We ran r2SCAN+SOC on orthorhombic LaTaO4 (lanthanum tantalum oxide) (Pbca) (biaxially strained by -2.4% in the (001) plane) and found that its conduction-band effective mass is 0.57 m0.
When triclinic C4H10O (P1) (at a pressure of 6 GPa) is calculated with DFT-LDA, the mean atomic volume is 5.5 A^3/atom. In the lab, C4H10O (P1) at ambient pressure shows a volume of 7.99 Å³/atom (110 K, diffraction).
When Sn substituting for Cu in CaCuO2 (P4/mmm) (12.5% Sn) is calculated with GGA-PBEsol, the electronic density of states near the Fermi level (within about 0.4 eV) is 0.119 states/eV per atom.
We ran PBEsol+DMFT on a neutral Ti interstitial in Ti4P3 (I-43d) (28-atom cell) and found that its maximum long-time d-shell magnetic moment in the paramagnetic phase is 0.151 μ_B and its maximum equal-time d-shell moment is 1.657 μ_B.
When tetragonal intermetallic Sc2RuAu (P4/mmm) is calculated with r²SCAN, the mean atomic volume is 17.7 A^3/atom.
When orthorhombic CsFeS2 (cesium iron sulfide) (Immm) is calculated with r2SCAN+rVV10 and HSE06, the ion-clamped dielectric constant is 4.43, the ionic dielectric constant is 3.16, the refractive index n is 2.10, the n_max − n_min is 0.497, the optical reflectivity at photon energies below Eg is 0.127 and the electronic polarizability αe is 14.4 Å³ per formula unit.
We ran HSE on a slab cut parallel to the (101) plane of intermetallic Sc3PdGa2 (~9 Å slab cut parallel to the {310} planes of the cubic parent structure) and found that its WF is 3.61 eV.
When YSc3Mg4 (P4/mmm) is calculated with r²SCAN, the volume dependence of the magnetic moment, ∂ln m/∂ln V is 1.48 and the bulk modulus under hydrostatic loading is 49.4 GPa.
When orthorhombic LiB6C (Amm2) is calculated with r²SCAN (remark: signs depend on the cell's orientation), the ionic Pockels coefficient r42 is -0.11 pm/V, the ionic Pockels coefficient r23 is -0.09 pm/V, the ionic Pockels coefficient r33 is 0.16 pm/V, the ionic Pockels coefficient r13 is 0.12 pm/V and the ionic Pockels coefficient r51 is 0.13 pm/V.
We ran DFT-LDA on tetragonal In3BSb4 (P4/mmm) (remark: doubtful) and found that its electronic density of states near the Fermi level (within about 0.2 eV) is 0.499 states/eV per atom.
We ran HSE on triclinic Au2Sb3Xe2F19 (P-1) and found that its calculated Eg is 1.39 eV.
We ran rMS-RPBEl on triclinic Ta9As2Te16 (P1) (widely separated impurity pair) and found that its electronic density of states near the Fermi level (within about 0.4 eV) is 0.418 states/eV per atom.
When orthorhombic intermetallic V2Pd3 (Cmcm) is calculated with r²SCAN, the enthalpy of formation is -0.26 eV/atom.
We ran r2SCAN+rVV10 shifted to the HSE06 gap on tetragonal RbCsGeBr4 (I4mm) and found that its n(0) is 2.18, its ion-clamped dielectric constant is 4.76, its index of refraction at 589 nm is 2.28, its birefringence in the long-wavelength limit is 0.344, its birefringence at 589 nm is 0.394 and its direct absorption edge (α = 1 μm⁻¹) is 1.64 eV.
We ran r2SCAN+rVV10 on a random substitutional alloy of Pd0.125Ge0.875S (Pnma) (remark: The cell didn't keep the structure that is given, since its atoms moved up to 1.1 Å from their sites, so its values are those of a distorted form) and found that its enthalpy of mixing is 37.1 meV per atom, its symmetric Margules parameter W is 0.679 eV per shared site, its net spin magnetic moment per atom is 0.00 Bohr magnetons per atom, its crystal density is 4.37 g/cm3 and its relative excess volume V^E/V_Vegard is 1.6 %.
When orthorhombic RbNiPu2S4 (rubidium nickel plutonium sulfide) (Cmcm) is calculated with r²SCAN, the magnetization M is 1.12 Bohr magnetons per atom.
When the 4H-MnSrO3 (10-10) surface (P6_3/mmc) (outermost layer half a plane of Sr2O2, subsurface 2 O) is calculated with r2SCAN+U, the surface energy σ is 1.07 J m-2.
When orthorhombic intermetallic IrPtCuAl (Pmmm) is calculated with OFR2, the enthalpy of formation is -0.52 eV/atom.
We ran GGA-PBEsol on Nb2CP MAX phase and found that its crystal density is 7.13 g/cm3, its decomposition energy ΔEd (compound minus competing phases) is 7 meV per atom and its density of states at the Fermi energy is 0.33 per eV per atom. In experiments on it, the density is 7.09 g/cm³ (theoretical density from lattice parameters).
We ran HSE on RbCuUSe3 (Cmcm) and found that its calculated min. direct gap is 2.22 eV.
When tetragonal intermetallic BaPdPtGa2 (P4/nmm) is calculated with r²SCAN, the barium electric field gradient (EFG) asymmetry parameter is 0.00, the zz component of the Pd electric-field-gradient tensor in its principal axis system is 9.85 ×10²¹ V/m² and the palladium electric field gradient (EFG) asymmetry parameter is 0.00.
We ran r²SCAN on MgTiPd2 (Fm-3m) and found that its bulk modulus B0 is 139 GPa.
When Cu2InBTe4 (I-4) is calculated with GGA-PBEsol (remark: doubtful), the conduction-band effective mass is 0.38 m0.
We ran HSE06 with spin-orbit coupling where it matters, at 300 K on rhombohedral InZnMgBiO6 (R3) and found that its m*_DOS,e (HSE06) is 0.27 m0.
We ran DD-r2SCANH on the Fe_Ta defect (site 1 of 2) in triclinic BiTaO4 (bismuth tantalum oxide) (P-1) (substituted fraction x = 1/4) and found that its calculated widest gap in the density of states around EF is 1.929 eV, its calculated HOMO-LUMO gap is 1.929 eV, its net spin magnetic moment per cell is 3 μ_B and its max. atomic spin moment ms is 2.656 μ_B. As measured, undoped BiTaO4 (P-1) has a band gap of 3.06 eV (powder, UV-vis diffuse reflectance).
We ran r2SCAN+rVV10 on P213 CoSi(110) on Cc Cu2GeSe3(010) and found that its shortest interfacial contact distance is 2.25 Å and its interfacial dipole shift is 0.36 eV.
We ran r²SCAN on rhombohedral Tl3TeO3F3 (R3m) and found that its mean atomic volume is 19.4 A^3/atom.
We ran r²SCAN on trigonal Al2SrSi2O8 (P-3c1) and found that its conduction-band effective mass is 0.48 m0.
We ran r²SCAN on tetragonal CsRbCu2F8 (cesium rubidium copper fluoride) (I-4) and found that its average QTAIM atomic volume of Cs is 33.7 Å3, its average QTAIM atomic volume of Rb is 25.4 Å3, its average QTAIM atomic volume of Cu is 9.9 Å3 and its average QTAIM atomic volume of F is 14.8 Å3.
When Sc2CoAs2 (P63/mmc) is calculated with r²SCAN, the mean atomic volume is 17.5 A^3/atom.
We ran r2SCAN+rVV10 on hexagonal TaB2 (10-12) grown on wurtzite-stannite Cu2MgSiSe4 (010) (remark: this method failed a lab check: work of separation) and found that its work of separation per unit area is 2.04 J m-2.
We ran GGA-PBEsol on zinc-blende CdSe (biaxially strained by -2% in the (110) plane) and found that its lowest zone-center optical phonon frequency (negative if imaginary) is 170.6 cm-1.